compound & symmetry & system & observed & method & remark & result \\
\hline
MgCo2 & Fd-3m & spins parallel & - & WC & - & total magnetic moment per atom 0.96 μB per atom \\
triclinic K7Ag3O8 & P1 & - & - & r²SCAN & - & energy spacing of the two uppermost valence bands 0.03 eV \\
(1 0 0) monoclinic Co5Ni2 surface & C2/m & terminated by a half layer of Co, with Ni, Co and Co beneath & - & r²SCAN & - & local magnetic moment of the topmost Co atoms 2.09 μ_B; local magnetic moment of the topmost Ni atoms 0.85 μ_B \\
Hf2Ir2Co2InGa & P-4m2 & - & - & PBEsol+DMFT & - & maximum dynamically screened moment of a d shell in the paramagnetic state 0.604 μ_B; largest instantaneous d-electron local moment 1.490 μ_B; quasiparticle mass renormalisation 1.866 \\
rhombohedral Cu2SnBr6 & R-3 & at 8 GPa & - & vdW-DF2 & - & lowest zone-centre optic mode frequency (negative when imaginary) 31.67 1/cm \\
orthorhombic NiIrSn8 & C222 & - & - & LDA & doubtful & mean density of states in a window of roughly ±0.2 eV centred on EF 0.384 states/eV per atom \\
orthorhombic K5NaO2Cl2 & Amm2 & - & - & r²SCAN+rVV10 & - & ΔHf -1.64 eV/atom \\
CrB-type PrNi & - & - & formation enthalpy = -56.2 kJ/mol (298 K, high temperature calorimetry) & MACE-MPA-0 (a learned potential that was trained on PBE), at its own relaxed structure and not DFT's & - & ΔHf -0.30 eV/atom \\
monoclinic SrSc2Se4 & P2/m & - & - & r²SCAN+rVV10 shifted to the HSE06 gap & - & principal refractive index at 589 nm (axis nearly normal to the ab plane) 2.63; refractive index n along [010] at λ = 589 nm 2.89; refractive index n at 5° from [100] (λ = 589 nm) 2.97 \\
cubic ZnCr2O4 & Fd-3m & - & bulk modulus = 183.1 GPa (spinel) & PBE0 & - & K0 202 GPa \\
orthorhombic W5Mo6Al & Immm & - & - & r²SCAN & - & L* value 80; CIELAB a* 1; CIELAB b* (+ yellow, − blue) 3; C* 3 \\
Au2Ga/AlAs(001) metal-semiconductor junction & - & - & - & r²SCAN with HSE06 band edges & this method failed its lab check & Schottky barrier to the conduction band 1.12 eV; Schottky barrier to the valence band 0.87 eV \\
Tl2O & R-3m & - & - & r²SCAN + SOC & - & VB spin splitting 0.00 meV; k-linear spin-splitting coefficient of the valence band 0.00 eV Å; SOC-induced conduction-band spin splitting 0.00 meV; conduction-band spin-splitting constant α 0.00 eV Å \\
tetragonal Zr2N & I4_1/amd & - & - & r²SCAN & - & λep 0.48; proportion of the total e-ph coupling strength λ carried by the three lowest-lying branches 35 %; Tc 1.2 K; anisotropic Tc 1.4 K; McMillan Tc 1.5 K; Tc (Allen-Dynes) 1.5 K \\
monoclinic RbNaLi6Si2O8 & C2/m & valence-band holes & - & r²SCAN + SOC & The holes are so heavy that they may hop rather than move in bands, which the calculation assumes & thermopower at 600 K for a doping level of 1e+18 cm⁻³ 780 μV K⁻¹; thermopower at 600 K for a doping level of 1e+19 cm⁻³ 582 μV K⁻¹; thermopower at 600 K for a doping level of 1e+20 cm⁻³ 383 μV K⁻¹; thermopower at 600 K for a doping level of 1e+21 cm⁻³ 184 μV K⁻¹ \\
orthorhombic UO2I & Cmcm & - & - & r²SCAN+rVV10 shifted to the HSE06 gap & - & refractive index at 589 nm for light polarized along a 2.27; refractive index n along [010] at λ = 589 nm 2.88; real part of the refractive index for E ∥ c at 589 nm 2.97 \\
trigonal TiSnS2Te2 & P3m1 & - & - & rVV10 & - & mean density of states in a window of roughly ±0.2 eV centred on EF 0.531 states/eV per atom; modulus of rigidity (Hill average) 9.09 GPa; E_Hill 24.67 GPa; stiffness matrix element C11 58.35 GPa; stiffness matrix element C12 22.13 GPa; stiffness matrix element C13 20.96 GPa \\
monoclinic AgGe2As3 & Cc & electrons in the conduction band & - & HSE06 + SOC & - & (PF/τ)_max (300 K) 5.5 ×10¹⁰ W/(m K² s); (PF/τ)_max (600 K) 18 ×10¹⁰ W/(m K² s); (PF/τ)_max (900 K) 33 ×10¹⁰ W/(m K² s) \\
orthorhombic MnVO4 & Pmc2_1 & - & - & r²SCAN & - & theoretical density 4.523 g/cm^3; average nearest-neighbour interatomic distance 1.860 Å; unit-cell edge length a 2.848 Å; cell length b 4.755 Å; c-axis lattice parameter 9.210 Å; avg. NN distance at the Mn site (6 neighbors) 1.897 Å \\
triclinic C15H11ClLiN3O4 & P-1 & - & - & r²SCAN+rVV10 & - & ΔHf -0.10 eV/atom \\
monoclinic La2SiO5 & C2/c & electrons in the conduction band & - & HSE06 + SOC & - & thermopower at 900 K for a doping level of 1e+18 cm⁻³ -628 μV K⁻¹; thermopower at 900 K for a doping level of 1e+19 cm⁻³ -431 μV K⁻¹; thermopower at 900 K for a doping level of 1e+20 cm⁻³ -244 μV K⁻¹; thermopower at 900 K for a doping level of 1e+21 cm⁻³ -99 μV K⁻¹ \\
orthorhombic Ta4CoC2 & Cmcm & - & - & r²SCAN & - & mean net atomic charge of Ta from Bader analysis 1.38 e; mean net atomic charge of Co from Bader analysis -1.42 e; mean net atomic charge of C from Bader analysis -2.05 e \\
monoclinic Tl4HgPu3O12 & C2/m & - & - & r²SCAN+U & - & mean net atomic charge of Tl from Bader analysis 0.80 e; mean net atomic charge of Hg from Bader analysis 1.08 e; mean net atomic charge of Pu from Bader analysis 2.69 e; mean net atomic charge of O from Bader analysis -1.03 e \\
orthorhombic Cs2NaPuBr5 & Cmc2_1 & - & - & r²SCAN+U & - & E_above_hull 17 meV atom⁻¹; theoretical density 4.44 g/cm^3 \\
SmZnAsO & P4/nmm & - & - & r²SCAN & 4f levels left out & E_above_hull 0.0 meV atom⁻¹; theoretical density 7.11 g/cm^3 \\
trigonal ScAlTeO6 & P-31c & tellurium-on-aluminum antisite (Te(Al)) & - & HSE06 & - & charge-state transition level (3+/+) referenced to the VBM 2.68 eV; charge-state transition level (3+/+) under the CBM 2.61 eV \\
monoclinic EuAt2·2H2O & C2/c & - & - & r²SCAN & - & mean net atomic charge of Eu from Bader analysis 1.59 e; mean net atomic charge of O from Bader analysis -1.27 e; mean net atomic charge of H from Bader analysis 0.59 e; mean net atomic charge of At from Bader analysis -0.71 e \\
monoclinic Gd8Sn3O8 & C2/m & - & - & r²SCAN & has imaginary modes & largest imaginary phonon frequency -31 1/cm \\
monoclinic La4N2O3 & C2/m & (001) plane strained biaxially by +2.4% & - & PBEsol & - & volume per atom 19.2 Å^3/atom \\
cubic Fr2NaHoBr6 & Fm-3m & - & - & r²SCAN+rVV10 & - & CBM effective mass 1.60 m₀ \\
orthorhombic HfIn2 & Cmcm & - & - & r²SCAN & - & plasma frequency ωp 4.08 eV; rms Fermi velocity ⟨v_F²⟩^(1/2) 4.94 ×10⁵ m/s; ρ·λ 16.1 ×10⁻¹⁶ Ω m²; minimum plasma frequency 3.60 eV; Drude plasma energy (maximum over directions) 4.67 eV; ρλ product along the best axis 11.3 ×10⁻¹⁶ Ω m² \\
amorphous Hf74Y15Si11 oxynitride with 20% N & - & - & - & r²SCAN+rVV10 & a learned potential made the glass & harmonic phonon specific heat at 100 K 0.124 J g⁻¹ K⁻¹; harmonic phonon specific heat at 150 K 0.183 J g⁻¹ K⁻¹; harmonic phonon specific heat at 200 K 0.229 J g⁻¹ K⁻¹; harmonic phonon specific heat at 250 K 0.264 J g⁻¹ K⁻¹; harmonic phonon specific heat at 300 K 0.290 J g⁻¹ K⁻¹; harmonic phonon specific heat at 400 K 0.324 J g⁻¹ K⁻¹ \\